According to PET-OMAD-S+D3(BJ) (machine-learned potential), C15H10O2 (P-1) has an average volume per atom of 9.0 Å^3/atom. When it is measured, the volume is 9.78 Å³/atom (296 K, diffraction).
At the r2SCAN+rVV10 level, Nd3S2Cl5 (P21/c) shows an average volume per atom of 25.0 Å^3/atom.
According to r²SCAN, SiC (I2_12_12_1) (at p = 10 GPa) has an average volume per atom of 10.5 Å^3/atom. Experiment gives SiC (R3m) at ambient pressure a volume of 10.34 Å³/atom (diffraction).
At the r²SCAN level, CaRhSn (P4/nmm) shows an average volume per atom of 23.2 Å^3/atom.
At the r²SCAN level, SrPtGa (Pnma) shows an average volume per atom of 21.9 Å^3/atom.
According to r²SCAN, CaPb(AsO4)2 (I-4m2) has an average volume per atom of 13.0 Å^3/atom.
According to r2SCAN+SOC, Ir3Pt (P4/mmm) has an average volume per atom of 14.5 Å^3/atom.
At the r²SCAN level, Pd5Cu2Te (I4/mmm) shows an average volume per atom of 15.0 Å^3/atom.
At the r2SCAN+rVV10 level, CsRu(CN)3 (Fm-3m) shows an average volume per atom of 17.4 Å^3/atom.
According to r²SCAN, Nb3W3Ga2 (R32) has an average volume per atom of 16.2 Å^3/atom.
At the r²SCAN level, β-Ca2SiO4 (P2_1/c) shows an average volume per atom of 12.3 Å^3/atom. As measured, it has a volume of 12.36 Å³/atom (diffraction).
At the r2SCAN+rVV10 level, C14H12BrNO2 (Pc) shows an average volume per atom of 9.9 Å^3/atom.